Simulation summary

## monoclinic cesium cerium fluoride Cs4CeF7 (C2/m, #12)
r2SCAN+U shifted to the HSE06 gap results
n∞: 1.46
electronic contribution to the dielectric constant: 2.14
real part of the complex refractive index at 589 nm: 1.47
long-wavelength refractive-index anisotropy: 0.014
Δn at 589 nm: 0.015
Abbe coefficient: 74

## cubic indium bismuth antimonide In4Bi3Sb (P-43m, #215)
HSE06, intrinsic part, bands filled at 300 K results
intrinsic spin Hall conductivity calculated with HSE06: 33 ħ/e S/cm
SHC for spin along the spin-current direction (HSE06): 0 ħ/e S/cm

## amorphous ZrO2-Y2O3 (29 mol% Y2O3, balance ZrO2)
r2SCAN+rVV10 results
remark: a learned potential made the glass
mean Born charge of O: -2.51 e
mean Born charge of Y: 3.87 e
mean Born charge of Zr: 4.96 e

## tetragonal intermetallic YMg2Ga2 (I4/mmm, #139)
r2SCAN results
Y 4d partial density of states at the Fermi level per eV per Y atom: 0.73
Ga 4s partial density of states at the Fermi level per eV per Ga atom: 0.030
Ga 4p partial density of states at the Fermi level per eV per Ga atom: 0.27

## tetragonal silver manganese tin sulfide Ag2MnSnS4 (I-4, #82)
LDA results
remark: doubtful: the gap is so narrow that the bands may be inverted
electron effective mass m*: 0.13 m_0

## triclinic Cs2In2(Te4O10)(TeO3)2 (P-1, #2)
MS2 results
mean atomic volume: 18.4 Å³ per atom
lab value: volume = 17.95 Å³/atom (298 K, diffraction)

## monoclinic RuP3O9 (C2/c, #15)
r2SCAN results
4d orbital population per Ru atom (occupied states): 6.2
Ru 4d-band center vs. VBM (occupied states): -2.22 eV
3p orbital population per P atom (occupied states): 0.9
P 3p-band center vs. VBM (occupied states): -7.60 eV
2p orbital population per O atom (occupied states): 4.7
O 2p-band center vs. VBM (occupied states): -5.44 eV

## orthorhombic Cu2SnSe2S (Cmc2_1, #36), conduction-band electrons
HSE06+SOC results
maximum power factor divided by relaxation time at room temperature: 3.5 ×10¹⁰ W/(m K² s)
maximum power factor divided by relaxation time at 600 K: 14 ×10¹⁰ W/(m K² s)
maximum power factor divided by relaxation time at 900 K: 23 ×10¹⁰ W/(m K² s)

## monoclinic gold indium silicide Au8InSi2 (C2/m, #12)
r2SCAN results
3p orbital population per Si atom (occupied states): 3.1
EF-referenced center of mass of the occupied Si 3p partial DOS: -4.82 eV

## monoclinic Ba3In2(PO4)4 (P2_1/c, #14)
r2SCAN shifted to the HSE06 gap results
photon energy hν at the 1 per micron onset of direct absorption: 6.70 eV
computed absorption onset relative to the band gap: 0.81 eV
photon energy hν at the 10 per micron onset of direct absorption: 7.35 eV
direct absorption coefficient at 589 nm: 0.00 per μm
theoretical maximum power conversion efficiency of a 0.5 μm thick solar cell from direct absorption: 0.0 %

## K2NaYCl6 (R-3), -3% biaxial strain in the (0001) plane
HSE06 results
lattice constant a: 7.291 Å
unit-cell parameter c: 18.85 Å
ρ: 2.312 g/cm^3
mean nearest-neighbour distance: 2.731 Å
shortest Na–neighbor distance in the first coordination shell: 2.762 Å
first-shell Na bond distance (max.): 2.762 Å

## monoclinic TiSiO3 (C2/m, #12)
r2SCAN+U+rVV10 results
ρ: 3.38 g/cm^3
E_compound − E_competing phases: 99 meV atom⁻¹

## Be4Te3Se (P-4m2)
r2SCAN+SOC results
energy separation between the VBM and the split-off band: 0.84 eV
spin splitting of the valence band: 0.00 meV
spin-splitting energy ΔE (CB): 0.00 meV

## TiSnSe4 (P2/m)
HSE06 results
computed VBM–CBM gap: 0.00 eV

## 8H-zinc monosulfide (P6_3mc, #186)
HISS results
wavenumber of the lowest-lying optical phonon at the Brillouin zone centre (negative if imaginary): 35.19 cm^-1

## orthorhombic lanthanum indium selenide La3InSe2 (Immm, #71)
r2SCAN+rVV10 results
mean atomic volume: 30.5 Å³ per atom

## amorphous Si63Ge27Na10 oxide
r2SCAN+rVV10 results
remark: a learned potential made the glass; this method failed its lab check; its conductivities tend to be low
thermal conductivity at 600 K from Allen-Feldman theory: 0.847 W/(m K)

## orthorhombic silver aluminum fluoride Ag2AlF5 (Immm, #71)
r2SCAN results
remark: without LO-TO splitting
highest optical phonon frequency at Γ: 599 cm^-1

## Ti4GaAs (P4/mcc)
r2SCAN results
remark: metallic, and in good metals electrons carry most of the heat
ratio of bulk modulus to shear modulus: 1.46
longitudinal wave velocity: 6.68 km/s
transverse speed of sound: 4.00 km/s
average speed of sound: 4.42 km/s
Debye temperature: 521 K
minimum phonon thermal conductivity: 1.3 W/(m K)

## orthorhombic intermetallic Sc3Pt4Zn4 (Immm, #71)
r2SCAN results
interband part of Im ε(ω) at a photon energy of 3 eV: 12
interband part of Im ε(ω) at a photon energy of 5 eV: 7.0

## tetragonal calcium lanthanum telluride Ca4LaTe5 (I4/mmm, #139)
r2SCAN+rVV10 results
real permittivity ε′ at 633 nm: 5.3
Im(ε) at 633 nm: 0.70

## Na3Y3(BO3)4 (P63mc)
r2SCAN results
remark: signs depend on the cell's orientation
piezoelectric strain constant d15: -0.4 pC/N
piezoelectric strain constant d31: -1.3 pC/N
piezoelectric strain constant d33: 7.3 pC/N

## cubic intermetallic Li2PtGa (F-43m, #216)
r2SCAN results
mean atomic volume: 13.6 Å³ per atom
lab value: volume = 13.97 Å³/atom (diffraction)

## tetragonal intermetallic CrPt2Zn (I4/mmm, #139)
r2SCAN results
mean atomic volume: 14.3 Å³ per atom

## bixbyite diindium trioxide, conduction-band electrons
r2SCAN+SOC results
900 K Seebeck coefficient when doped to 1e+18 carriers per cubic centimeter: -435 uV/K
900 K Seebeck coefficient when doped to 1e+19 carriers per cubic centimeter: -243 uV/K
900 K Seebeck coefficient when doped to 1e+20 carriers per cubic centimeter: -89 uV/K

## NiPt5Se12 (C2/m)
r2SCAN+rVV10 results
computed VBM–CBM gap: 0.00 eV

## orthorhombic intermetallic Sc3Pd4Al4 (Immm, #71)
r2SCAN results
interband part of Im ε(ω) at a photon energy of 3 eV: 9.3
interband part of Im ε(ω) at a photon energy of 5 eV: 7.6

## Ag2SnTiTe4 (Fmm2)
HSE06 results
remark: doubtful: it includes the strain energy of another functional's geometry
formation energy from the elements: -0.32 eV per atom

## monoclinic silver copper fluoride Ag3CuF6 (P2_1/c, #14)
r2SCAN+U results
energy above the convex hull: 11 meV atom⁻¹
ρ: 6.20 g/cm^3

## rock-salt EuTe (Fm-3m)
HSE06 results
lattice constant a: 6.634 Å
lab value: a = 6.597 Å

## GaTi8N4 (I4/m), interstitial P
r2SCAN results
effective volume of one added phosphorus atom: 12.3 Å3
net cell magnetic moment change ΔM for one added P atom: 0.00 μB

## Ca2Fe2Si2C (C2/m), (100) surface, ending in half a plane of Ca over Si
r2SCAN results
work function φ: 3.47 eV